Computed values

Sr3WCr2MnCu2 (P-3m1) was studied in r2SCAN meta-GGA, where its cell volume per atom equals 26.4 Å^3/atom.
Within r2SCAN meta-GGA, CePt2B (P6222) is found to have a cell volume per atom of 17.3 Å^3/atom. In experiments on it, the volume is 17.15 Å³/atom (diffraction).
tetragonal AuPt$_{5}$ (P4/mmm, #123) was studied in vdW-DF-C09, where its cell volume per atom equals 15.5 Å^3/atom.
orthorhombic In$_{2}$Sr$_{5}$ (Ibam, #72) was studied in r2SCAN meta-GGA, where its cell volume per atom equals 40.4 Å^3/atom.
Within DFT-LDA, zircon VErO$_{4}$ is found to have a cell volume per atom of 12.4 Å^3/atom. Experiment gives VErO4 (I41/amd) a volume of 13.17 Å³/atom (diffraction).
orthorhombic PuFr$_{2}$O$_{3}$ (Cmc2$_{1}$, #36) was studied in r2SCAN+U, where its cell volume per atom equals 25.0 Å^3/atom.
orthorhombic NiCo$_{3}$Ru (Imm2, #44) was studied in MACE-MPA-0 (machine-learned potential), where its cell volume per atom equals 11.7 Å^3/atom.
Within r2SCAN meta-GGA, Rb4Ta3NbO12 (Im-3m) is found to have a cell volume per atom of 13.1 Å^3/atom.
Within r2SCAN meta-GGA, tetragonal Au$_{8}$Rh (I4/mmm, #139) is found to have a cell volume per atom of 17.1 Å^3/atom.
Within r2SCAN meta-GGA, tetragonal Rh$_{2}$CaP$_{2}$ (I4/mmm, #139) is found to have a cell volume per atom of 15.6 Å^3/atom.
rhombohedral ZrCaO$_{3}$ (R$\bar{3}$c, #167) was studied in HSE06 hybrid DFT, where its cell volume per atom equals 13.1 Å^3/atom. Experimentally, ZrCaO3 (Pm-3m) has a volume of 12.99 Å³/atom (diffraction).
Within HSE03, ZrPtNi4 (F-43m) (at 2.5 GPa) is found to have a cell volume per atom of 12.5 Å^3/atom.